| crystal | space group | system | theory | remark | result | experiment |
|---|---|---|---|---|---|---|
| zinc-blende ZnSe | F4̄3m, No. 216 | +1.5% biaxial strain in the (001) plane, other dimensions held | PBEsol | - | hole mass (harmonic mean over directions) 0.205 m_e; energy relative to the unstrained cell 3.939 meV/atom; mean in-plane stress, positive in tension 1.994 GPa | unstrained ZnSe (zincblende, F-43m): hole mass 0.6 m_e |
| corundum-type gallium oxide | - | at 6 GPa | HSE06@PBE | - | theoretical band gap 4.7 eV | Ga2O3 (α, corundum, R-3c) at ambient pressure: band gap 5.1 eV |
| Au2BiSn | P-6m2 | - | PBE | doubtful | mean Fermi velocity 7.643 10⁵ m/s | - |
| Li₃Pd₂Pt | R3̄c, No. 167 | - | r2SCAN | - | volume 14 Å³ per atom | - |
| FeCoNi₂ | Pmmm, No. 47 | (110) slab, 4.0 Å film | PBEsol | - | theoretical band gap 0.0 eV | - |
| ReMnB | Fmmm, No. 69 | - | r2SCAN | - | net moment 0.0 μB per atom | - |
| ThPt₂ | I4/mmm, No. 139 | - | r2SCAN+rVV10 | - | energy of formation -1.3 eV per atom | - |
| KLa₂NbO₆ | P2₁/c, No. 14 | - | r2SCAN | - | net moment 0.0 μB per atom | - |
| rock-salt NbC | Fm-3m | - | LDA | - | elastic constant C44 185.7 GPa; Poisson's ratio (Hill average) 0.221; longitudinal speed of sound in a polycrystal 8.922 km/s; transverse speed of sound in a polycrystal 5.339 km/s; elastic Debye temperature 794.9 K | C44 150 GPa (rock salt, single crystal), Poisson's ratio 0.21 (fcc), Debye temperature 761 K (NaCl type, calorimetric) |
| yttrium orthoaluminate | Imma, No. 74 | - | r2SCAN | - | theoretical least direct gap 4.95 eV | - |
| NaAu2 | Fd-3m | - | r2SCAN | - | density 11.46 g/cm³; energy above competing phases -60 meV/atom; cohesive energy 3.03 eV/atom; states at Fermi level 0.25 per eV per atom | - |
| lead telluride | R3̄m, No. 166 | - | r2SCAN+rVV10 | - | volume 34 Å³ per atom | PbTe (Fm-3m): volume 33.61 Å³/atom (298 K, diffraction) |
| ZrTaSiGe | Pmmm, No. 47 | at 8 GPa | PET-MAD-S 1.6 (machine-learned potential) | - | volume 16 Å³ per atom | - |
| Mg₆In₂Sn | P6̄2m, No. 189 | - | r2SCAN | - | energy of formation -0.1 eV per atom | - |
| ordered K₂Mg₀.₅Zn₀.₅Si | C2/m, No. 12 | - | r2SCAN | - | density 1.94 g/cm³; energy above competing phases 52 meV/atom; cohesive energy 2.05 eV/atom | - |
| CaZrCoSi | P4/nmm, No. 129 | - | r2SCAN | - | density 4.12 g/cm³; energy above competing phases 63 meV/atom; cohesive energy 4.84 eV/atom; states at Fermi level 0.52 per eV per atom | - |
| SmHfN₂Cl | P3m1, No. 156 | - | r2SCAN | - | energy of formation -2.0 eV per atom | - |
| Mg2NiH4 | I-42m | - | r2SCAN+rVV10 | - | density 2.71 g/cm³; energy above competing phases 42 meV/atom; cohesive energy 2.81 eV/atom | Mg2NiH4 (C2/c): density 2.72 g/cm³ |
| SmBi₂ | Cmcm, No. 63 | - | r2SCAN | 4f moments left out | net moment 0.0 μB per atom | - |
| cubic perovskite SrTaO₃ | - | - | r2SCAN | - | energy of formation -3.1 eV per atom | - |
| NiFe₂O₂F₄ | C2/m, No. 12 | - | PBE | - | energy of formation -1.6 eV per atom | - |
| tetragonal lanthanum dicarbide | I4/mmm, No. 139 | - | PBEsol | - | rise of pressure for each kelvin at fixed volume and 300 K by PBEsol 2.67 MPa/K | - |
| epsilon-HfH2 | I4/mmm | - | PBEsol | - | lattice constant a 3.466 Å; lattice constant c 4.232 Å; density 11.79 g/cm³; mean distance to the nearest neighbour 2.030 Å | a = 3.478, c = 4.361 Å (diffraction), density 11.4 g/cm³ |
| CuPt-ordered InGaP2 | R3m | - | r2SCAN | - | density 4.45 g/cm³; energy above competing phases 42 meV/atom; cohesive energy 3.41 eV/atom | - |
| Sn₃PbTe₄ | Pm3̄m, No. 221 | - | PBE | - | transverse speed of sound in a polycrystal 2.000 km/s; elastic Debye temperature 204.8 K | - |
| CsMoF₆ | P1̄, No. 2 | - | r2SCAN+U | - | density 3.98 g/cm³; energy above competing phases -40 meV/atom | - |
| Na₂Mn₃Cl₈ | R3̄m, No. 166 | - | r2SCAN+U | - | density 2.61 g/cm³; energy above competing phases 1 meV/atom | - |
| Mn5O8 | C2/m | - | HSE06 | - | band gap by HSE06 2.30 eV | - |
| InAsO₄·H₂O | P1̄, No. 2 | - | r2SCAN+rVV10 | - | volume 11 Å³ per atom | - |
| CuBe₄ | P3̄m1, No. 164 | - | r2SCAN | - | net moment 0.0 μB per atom | - |
| Sr₂Ni₃Pt₆B₆ | P6/mmm, No. 191 | - | r2SCAN | - | energy of formation -0.4 eV per atom | - |
| Nd2VO4(PO4) | Pc | - | r2SCAN | - | density 5.37 g/cm³; energy above competing phases 22 meV/atom | - |